Calculations on rhombohedral BaC₂O₂N₂ (space group R3̄c) with r2SCAN+rVV10 yield a density ρ of 3.82 g/cc, an energy relative to competing phases of -22 meV/atom and a cohesive energy of the solid of 6.11 eV atom⁻¹.
Calculations on monoclinic Sc₆C₂O (space group C2/m) with r2SCAN yield an elastic modulus c44 of 49.0 GPa, an elastic modulus c55 of 84.0 GPa, an elastic modulus c66 of 69.3 GPa, an elastic modulus c15 of -3.5 GPa, an elastic modulus c25 of 16.0 GPa and an elastic modulus c35 of 23.3 GPa.
Calculations on orthorhombic WNi₄Ru (space group Cmmm) with r2SCAN (remark: metallic, and in good metals electrons carry most of the heat) yield a bulk-to-shear modulus ratio of 2.21, a longitudinal sound velocity of 5.86 km s⁻¹, a vt of 3.11 km s⁻¹, a Debye-averaged speed of sound of 3.47 km s⁻¹, a Debye temperature (ΘD) of 454 K and a lower limit of lattice thermal conductivity of 1.3 W/m·K.
Calculations on hexagonal Th₆RuSn₂ (space group P6̄2m) with r2SCAN yield a number of electrons in occupied 5s states per Sn atom of 1.3, a tin 5s band centre (filled states only, Fermi level at zero) of -7.35 eV, a number of electrons in occupied 5p states per Sn atom of 2.7 and a tin 5p band centre (filled states only, Fermi level at zero) of -2.11 eV.
Calculations on cubic Nb₃Ge(100) deposited on tetragonal MgSiAs₂(001) with r2SCAN+rVV10 yield a closest atomic contact across the interface of 2.51 Å and an interfacial dipole of -0.92 eV.
Calculations on SiC(110) [F4̄3m] deposited on orthorhombic AlTaO₄(010) with r2SCAN+rVV10 yield a work of separation W_sep of 1.82 J/m2, a closest atomic contact across the interface of 1.68 Å and an interfacial dipole of 2.10 eV.
With r2SCAN+rVV10 shifted to the HSE06 gap, we obtain for trigonal Li₂AtBr (space group P3m1) a refractive index n (λ → ∞) of 1.82, an ε∞ of 3.32, an index of refraction at 589 nm of 1.87, a Δn (long-wavelength limit) of 0.006, a birefringence at 589 nm of 0.005 and an Abbe number of 26.
Calculations on Fe2PtO5 (space group C2/c) with r2SCAN+U yield a modulus of rigidity of 79 GPa and a Young's modulus of elasticity of 210 GPa.
With LDA, we obtain for tetragonal InGa₄P₃As₂ (space group I4̄m2) a lowest q = 0 optical phonon frequency ν_opt (minus sign if imaginary) of 47.87 1/cm.
Calculations on trigonal Cs₂SnAs₂O₆ (space group P3̄m1) with r2SCAN yield a me* (∥ ab) of 0.39 m0 and a c-axis electron effective mass of 5.0 m0.
With HSE06, we obtain for the hexagonal SnTe(112̄0) surface (space group P6₃/mmc) (thickness t = 10.8 Å) a work function φ of 4.12 eV. In experiments on SnTe (cubic, Fm-3m), the work function is 5.4 eV (298 K).
With HSE06, we obtain for Mg on Ga's site in Ga2Si2O7 (space group P21/c) (remark: further charges may be stable) an E(0/1-) - E_VBM of 1.40 eV and an E_CBM - E(0/1-) of 4.43 eV.
With r2SCAN, we obtain for monoclinic Mg₅Rh (space group C2/m) an average Bader volume per Mg atom of 12.3 Å3 and an average Bader volume per Rh atom of 54.9 Å3.
Calculations on TiRh5P (space group P4/mmm) with r2SCAN yield a density of electronic states at εF of 0.52 per eV per atom.
Calculations on tetragonal Cr₃MnPt₁₂ (space group P4/mmm) with r2SCAN yield a magnitude of ms(Cr) with SOC of 3.13 Bohr magnetons and a magnitude of ms(Mn) with SOC of 4.10 Bohr magnetons.
With r2SCAN, we obtain for neutral V_Pd in hexagonal ScPdGe (space group P6̄2m) (Pd-rich conditions) an energy of formation with atoms fixed at their unrelaxed positions of 2.20 eV and a change in net magnetic moment of 0.0 Bohr magnetons.
Calculations on monoclinic CaLuF₅ (space group C2/c) with HSE06 yield a computed E_gap of 9.39 eV.
With r2SCAN, we obtain for the (311) surface of DyPtSb (space group F-43m) (ending in half a plane of Pt over Dy, from the bulk band edges) (remark: 4f levels left out) an E_vac − E_VBM of 2.87 eV.
Calculations on hexagonal Ba₂Ag₆Ga₃ (space group P6̄2m) with r2SCAN yield a mean ε2 over 800–2500 nm (interband only, no Drude term) of 37.
With HSE06, we obtain for orthorhombic La₃GaOS₅ (space group Pnma) a computed E_gap of 2.01 eV. Measurements on it find a band gap of 2.3 eV (diffuse reflectance).
With r2SCAN shifted to the HSE06 gap, we obtain for Cs2PuTa3O12 (space group R-3m) a computed absorption threshold measured from the band-gap energy of 0.25 eV, a direct-transition absorption onset at α = 10 × 10⁴ cm⁻¹ of 3.11 eV, a direct-transition absorption coefficient α(589 nm) of 0.00 per μm and a theoretical maximum power conversion efficiency of a 0.5 μm thick solar cell from direct absorption of 8.8 %.
With r2SCAN, we obtain for Mg3Cu5 (space group P4/mmm) an E_f of -0.03 eV atom⁻¹.
Calculations on Cr3Si-type Mo₃Sn with r2SCAN yield an average on-site harmonic force constant for molybdenum of 202 N/m and an average on-site harmonic force constant for tin of 237 N/m.
Calculations on tetragonal BaIr₂GaSi (space group P4/nmm) with r2SCAN yield a mean ε2 over 800–2500 nm (interband only, no Drude term) of 32.
Calculations on holes in half-Heusler VCoSn (space group F4̄3m) with r2SCAN with spin–orbit coupling (remark: The undoped crystal's own electrons and holes change the coefficient by 10 μV/K or more up to 10¹⁸ per cm³ at 600 K and up to 10¹⁹ at 900 K, and the second set's often at heavier doping and lower temperature too. Those values hang on the gap, and on giving electrons and holes the same relaxation time) yield a thermopower S with 1e+18 carriers/cm³ at 600 K of 791 uV/K, a thermopower S with 1e+19 carriers/cm³ at 600 K of 656 uV/K, a thermopower S with 1e+20 carriers/cm³ at 600 K of 459 uV/K and a thermopower S with 1e+21 carriers/cm³ at 600 K of 266 uV/K.
With r2SCAN, we obtain for monoclinic SrCa₈Rh₂ (space group C2/m) a density of electronic states at εF of 0.72 per eV per atom.
With r2SCAN, we obtain for tetragonal Hg₂SiGeP₄ (space group I4̄) a lowest q = 0 optical phonon frequency ν_opt (minus sign if imaginary) of 42.52 1/cm.
With r2SCAN, we obtain for tetragonal CaAuZn₂Si (space group I4mm) (-2.4% uniaxial strain parallel to [100]) a lowest q = 0 optical phonon frequency ν_opt (minus sign if imaginary) of 89.04 1/cm.
Calculations on RaLuF5 (space group C2/c) with HSE06 yield a computed E_gap of 9.01 eV.
With SevenNet-0 (machine-learned potential), we obtain for monoclinic ScGaAl₂N₄ (space group C2/m) a lowest q = 0 optical phonon frequency ν_opt (minus sign if imaginary) of 174.5 1/cm.
With r2SCAN, we obtain for AgGaAl4S8 (space group P-42m) (at 600 K) a frequency at 50% cumulative lattice thermal conductivity of 92 1/cm and a frequency at 90% cumulative lattice thermal conductivity of 308 1/cm.
With GW (G0W0 from r2SCAN), we obtain for tetragonal Mg₂HgZnSe₄ (space group I4̄2m) a computed E_gap of 2.55 eV.